Simulation summary

At the r2SCAN level, PdP3 (space group Im-3) shows an isochoric heat capacity (50 K) of 12.8 J/(mol K), an isochoric heat capacity (100 K) of 40.4 J/(mol K), an isochoric heat capacity (200 K) of 73.6 J/(mol K), an isochoric heat capacity (298 K) of 86.0 J/(mol K), an isochoric heat capacity (600 K) of 96.0 J/(mol K) and an isochoric heat capacity (1000 K) of 98.4 J/(mol K). According to r2SCAN, TbB3O6 (space group Pbcn, #60) has an isochoric heat capacity (50 K) of 18 J/(mol K), an isochoric heat capacity (100 K) of 52 J/(mol K), an isochoric heat capacity (200 K) of 103 J/(mol K), an isochoric heat capacity (298 K) of 140 J/(mol K), an isochoric heat capacity (600 K) of 202 J/(mol K) and an isochoric heat capacity (1000 K) of 229 J/(mol K). According to r2SCAN+rVV10, USb (space group Pm-3m, #221) has an isochoric heat capacity (50 K) of 27.6 J/(mol K), an isochoric heat capacity (100 K) of 42.0 J/(mol K), an isochoric heat capacity (200 K) of 47.8 J/(mol K), an isochoric heat capacity (298 K) of 48.8 J/(mol K), an isochoric heat capacity (600 K) of 49.6 J/(mol K) and an isochoric heat capacity (1000 K) of 49.8 J/(mol K). In the lab, USb (Fm-3m) shows a heat capacity of 75 J/(mol K) (298.15 K, read from small graph, uncharacterised sample). At the r2SCAN+rVV10 level, YbI2 (space group P-3m1, #164) shows an isochoric heat capacity (50 K) of 48.9 J/(mol K), an isochoric heat capacity (100 K) of 66.3 J/(mol K), an isochoric heat capacity (200 K) of 72.6 J/(mol K), an isochoric heat capacity (298 K) of 73.8 J/(mol K), an isochoric heat capacity (600 K) of 74.7 J/(mol K) and an isochoric heat capacity (1000 K) of 74.7 J/(mol K). According to r2SCAN+U, Na3TiCl6 (space group P21/c, #14) has an isochoric heat capacity (50 K) of 86 J/(mol K), an isochoric heat capacity (100 K) of 167 J/(mol K), an isochoric heat capacity (200 K) of 221 J/(mol K), an isochoric heat capacity (298 K) of 236 J/(mol K), an isochoric heat capacity (600 K) of 246 J/(mol K) and an isochoric heat capacity (1000 K) of 248 J/(mol K). According to r2SCAN, SrHfWO6 (space group P-31c, #163) has an isochoric heat capacity (50 K) of 38.7 J/(mol K), an isochoric heat capacity (100 K) of 80.1 J/(mol K), an isochoric heat capacity (200 K) of 136.8 J/(mol K), an isochoric heat capacity (298 K) of 171.0 J/(mol K), an isochoric heat capacity (600 K) of 207.0 J/(mol K) and an isochoric heat capacity (1000 K) of 217.8 J/(mol K). According to r2SCAN+rVV10, Cs2GaSb2 (space group Pnma, #62) has an isochoric heat capacity (50 K) of 79.5 J/(mol K), an isochoric heat capacity (100 K) of 105.5 J/(mol K), an isochoric heat capacity (200 K) of 118.5 J/(mol K), an isochoric heat capacity (298 K) of 122.0 J/(mol K), an isochoric heat capacity (600 K) of 124.0 J/(mol K) and an isochoric heat capacity (1000 K) of 124.5 J/(mol K). According to r2SCAN, AgGaSiS4 (space group I-4) has an isochoric heat capacity (50 K) of 44.8 J/(mol K), an isochoric heat capacity (100 K) of 85.4 J/(mol K), an isochoric heat capacity (200 K) of 132.3 J/(mol K), an isochoric heat capacity (298 K) of 151.2 J/(mol K), an isochoric heat capacity (600 K) of 168.0 J/(mol K) and an isochoric heat capacity (1000 K) of 172.2 J/(mol K). At the r2SCAN level, Sr4Zn6F19 (space group I23, #197) shows an isochoric heat capacity (50 K) of 145 J/(mol K), an isochoric heat capacity (100 K) of 371 J/(mol K), an isochoric heat capacity (200 K) of 586 J/(mol K), an isochoric heat capacity (298 K) of 652 J/(mol K), an isochoric heat capacity (600 K) of 705 J/(mol K) and an isochoric heat capacity (1000 K) of 716 J/(mol K). According to r2SCAN+rVV10, VBSe3 (space group R-3, #148) has an isochoric heat capacity (50 K) of 28.0 J/(mol K), an isochoric heat capacity (100 K) of 65.5 J/(mol K), an isochoric heat capacity (200 K) of 95.5 J/(mol K), an isochoric heat capacity (298 K) of 108.0 J/(mol K), an isochoric heat capacity (600 K) of 119.5 J/(mol K) and an isochoric heat capacity (1000 K) of 122.5 J/(mol K). According to r2SCAN+U, Ca2MgFe(CO3)4 (space group P-1, #2) has an isochoric heat capacity (50 K) of 46 J/(mol K), an isochoric heat capacity (100 K) of 140 J/(mol K), an isochoric heat capacity (200 K) of 250 J/(mol K), an isochoric heat capacity (298 K) of 312 J/(mol K), an isochoric heat capacity (600 K) of 412 J/(mol K) and an isochoric heat capacity (1000 K) of 460 J/(mol K). According to r2SCAN, NaSr4B3N6 (space group Im-3m, #229) has an isochoric heat capacity (50 K) of 53 J/(mol K), an isochoric heat capacity (100 K) of 139 J/(mol K), an isochoric heat capacity (200 K) of 223 J/(mol K), an isochoric heat capacity (298 K) of 259 J/(mol K), an isochoric heat capacity (600 K) of 308 J/(mol K) and an isochoric heat capacity (1000 K) of 330 J/(mol K). According to r2SCAN, Na5Dy4Si4O16F (space group I-4) has an isochoric heat capacity (50 K) of 93 J/(mol K), an isochoric heat capacity (100 K) of 258 J/(mol K), an isochoric heat capacity (200 K) of 453 J/(mol K), an isochoric heat capacity (298 K) of 552 J/(mol K), an isochoric heat capacity (600 K) of 678 J/(mol K) and an isochoric heat capacity (1000 K) of 720 J/(mol K). At the r2SCAN+rVV10 level, Cs2Hg3Se4 (space group Ibam) shows an isochoric heat capacity (50 K) of 144.0 J/(mol K), an isochoric heat capacity (100 K) of 189.9 J/(mol K), an isochoric heat capacity (200 K) of 214.2 J/(mol K), an isochoric heat capacity (298 K) of 219.6 J/(mol K), an isochoric heat capacity (600 K) of 223.2 J/(mol K) and an isochoric heat capacity (1000 K) of 224.1 J/(mol K). At the r2SCAN level, BaDy2PdO5 (space group P4/mbm, #127) shows an isochoric heat capacity (50 K) of 43.2 J/(mol K), an isochoric heat capacity (100 K) of 100.8 J/(mol K), an isochoric heat capacity (200 K) of 160.2 J/(mol K), an isochoric heat capacity (298 K) of 187.2 J/(mol K), an isochoric heat capacity (600 K) of 213.3 J/(mol K) and an isochoric heat capacity (1000 K) of 220.5 J/(mol K). According to r2SCAN+rVV10, Hg3BeTe4 (space group P-43m, #215) has an isochoric heat capacity (50 K) of 104.8 J/(mol K), an isochoric heat capacity (100 K) of 152.0 J/(mol K), an isochoric heat capacity (200 K) of 180.8 J/(mol K), an isochoric heat capacity (298 K) of 189.6 J/(mol K), an isochoric heat capacity (600 K) of 196.8 J/(mol K) and an isochoric heat capacity (1000 K) of 198.4 J/(mol K). At the r2SCAN level, Au7P10I (space group P-31m) shows an isochoric heat capacity (50 K) of 157 J/(mol K), an isochoric heat capacity (100 K) of 239 J/(mol K), an isochoric heat capacity (200 K) of 346 J/(mol K), an isochoric heat capacity (298 K) of 392 J/(mol K), an isochoric heat capacity (600 K) of 434 J/(mol K) and an isochoric heat capacity (1000 K) of 443 J/(mol K). According to r2SCAN, Hf2ZrNi4Bi2Sb2 (space group I-42m, #121) has an isochoric heat capacity (50 K) of 81 J/(mol K), an isochoric heat capacity (100 K) of 180 J/(mol K), an isochoric heat capacity (200 K) of 244 J/(mol K), an isochoric heat capacity (298 K) of 260 J/(mol K), an isochoric heat capacity (600 K) of 271 J/(mol K) and an isochoric heat capacity (1000 K) of 273 J/(mol K). According to r2SCAN+U, hexagonal TlNiF3 (space group P63/mmc, #194) has an isochoric heat capacity (50 K) of 35.0 J/(mol K), an isochoric heat capacity (100 K) of 68.0 J/(mol K), an isochoric heat capacity (200 K) of 100.5 J/(mol K), an isochoric heat capacity (298 K) of 112.0 J/(mol K), an isochoric heat capacity (600 K) of 121.5 J/(mol K) and an isochoric heat capacity (1000 K) of 123.5 J/(mol K). At the r2SCAN level, Rb2Li14Pb3O14 (space group Immm) shows an isochoric heat capacity (50 K) of 89 J/(mol K), an isochoric heat capacity (100 K) of 228 J/(mol K), an isochoric heat capacity (200 K) of 485 J/(mol K), an isochoric heat capacity (298 K) of 627 J/(mol K), an isochoric heat capacity (600 K) of 766 J/(mol K) and an isochoric heat capacity (1000 K) of 802 J/(mol K). At the r2SCAN level, A-type Pr2O3 (space group P-3m1, #164) shows an isochoric heat capacity (50 K) of 22.0 J/(mol K), an isochoric heat capacity (100 K) of 52.0 J/(mol K), an isochoric heat capacity (200 K) of 89.0 J/(mol K), an isochoric heat capacity (298 K) of 105.0 J/(mol K), an isochoric heat capacity (600 K) of 119.0 J/(mol K) and an isochoric heat capacity (1000 K) of 122.5 J/(mol K). In experiments on it, the heat capacity is 117.4 J/(mol K) (298.15 K, evaluated compilation). At the r2SCAN+rVV10 level, Rb5Au3O2 (space group Pbam, #55) shows an isochoric heat capacity (50 K) of 150 J/(mol K), an isochoric heat capacity (100 K) of 196 J/(mol K), an isochoric heat capacity (200 K) of 226 J/(mol K), an isochoric heat capacity (298 K) of 236 J/(mol K), an isochoric heat capacity (600 K) of 246 J/(mol K) and an isochoric heat capacity (1000 K) of 248 J/(mol K). At the r2SCAN+rVV10 level, RbIn3S5 (space group P2/m) shows an isochoric heat capacity (50 K) of 74.7 J/(mol K), an isochoric heat capacity (100 K) of 137.7 J/(mol K), an isochoric heat capacity (200 K) of 191.7 J/(mol K), an isochoric heat capacity (298 K) of 208.8 J/(mol K), an isochoric heat capacity (600 K) of 220.5 J/(mol K) and an isochoric heat capacity (1000 K) of 223.2 J/(mol K). According to r2SCAN+rVV10, Tl2PtCl6 (space group Fm-3m, #225) has an isochoric heat capacity (50 K) of 99.9 J/(mol K), an isochoric heat capacity (100 K) of 153.0 J/(mol K), an isochoric heat capacity (200 K) of 197.1 J/(mol K), an isochoric heat capacity (298 K) of 210.6 J/(mol K), an isochoric heat capacity (600 K) of 220.5 J/(mol K) and an isochoric heat capacity (1000 K) of 223.2 J/(mol K). At the r2SCAN+U level, Magnéli phase Ti7O13 shows an isochoric heat capacity (50 K) of 28 J/(mol K), an isochoric heat capacity (100 K) of 118 J/(mol K), an isochoric heat capacity (200 K) of 284 J/(mol K), an isochoric heat capacity (298 K) of 372 J/(mol K), an isochoric heat capacity (600 K) of 460 J/(mol K) and an isochoric heat capacity (1000 K) of 484 J/(mol K). At the r2SCAN level, SrZrGe2O7 (space group C2, #5) shows an isochoric heat capacity (50 K) of 35 J/(mol K), an isochoric heat capacity (100 K) of 91 J/(mol K), an isochoric heat capacity (200 K) of 165 J/(mol K), an isochoric heat capacity (298 K) of 205 J/(mol K), an isochoric heat capacity (600 K) of 251 J/(mol K) and an isochoric heat capacity (1000 K) of 265 J/(mol K). According to r2SCAN, LiMgAlH6 (space group P321) has an isochoric heat capacity (50 K) of 7.2 J/(mol K), an isochoric heat capacity (100 K) of 30.6 J/(mol K), an isochoric heat capacity (200 K) of 67.5 J/(mol K), an isochoric heat capacity (298 K) of 96.3 J/(mol K), an isochoric heat capacity (600 K) of 159.3 J/(mol K) and an isochoric heat capacity (1000 K) of 194.4 J/(mol K). According to r2SCAN, Ni4Ir (space group I4/m, #87) has an isochoric heat capacity (50 K) of 23.0 J/(mol K), an isochoric heat capacity (100 K) of 70.0 J/(mol K), an isochoric heat capacity (200 K) of 106.0 J/(mol K), an isochoric heat capacity (298 K) of 116.0 J/(mol K), an isochoric heat capacity (600 K) of 122.5 J/(mol K) and an isochoric heat capacity (1000 K) of 124.0 J/(mol K). According to r2SCAN, layered antiperovskite Li7O2Br3 (space group I4/mmm, #139) has an isochoric heat capacity (50 K) of 55 J/(mol K), an isochoric heat capacity (100 K) of 125 J/(mol K), an isochoric heat capacity (200 K) of 214 J/(mol K), an isochoric heat capacity (298 K) of 252 J/(mol K), an isochoric heat capacity (600 K) of 286 J/(mol K) and an isochoric heat capacity (1000 K) of 294 J/(mol K). According to r2SCAN+rVV10, Cs2AgI3 (space group Pnma, #62) has an isochoric heat capacity (50 K) of 113.4 J/(mol K), an isochoric heat capacity (100 K) of 138.6 J/(mol K), an isochoric heat capacity (200 K) of 147.0 J/(mol K), an isochoric heat capacity (298 K) of 148.2 J/(mol K), an isochoric heat capacity (600 K) of 149.4 J/(mol K) and an isochoric heat capacity (1000 K) of 149.4 J/(mol K). At the r2SCAN+rVV10 level, BaMnSe2 (space group P21/c) shows an isochoric heat capacity (50 K) of 44.4 J/(mol K), an isochoric heat capacity (100 K) of 75.6 J/(mol K), an isochoric heat capacity (200 K) of 92.4 J/(mol K), an isochoric heat capacity (298 K) of 96.4 J/(mol K), an isochoric heat capacity (600 K) of 98.8 J/(mol K) and an isochoric heat capacity (1000 K) of 99.6 J/(mol K). According to r2SCAN, Y2O2(O2) (space group C2/m, #12) has an isochoric heat capacity (50 K) of 12.6 J/(mol K), an isochoric heat capacity (100 K) of 44.4 J/(mol K), an isochoric heat capacity (200 K) of 94.2 J/(mol K), an isochoric heat capacity (298 K) of 117.6 J/(mol K), an isochoric heat capacity (600 K) of 139.8 J/(mol K) and an isochoric heat capacity (1000 K) of 145.8 J/(mol K).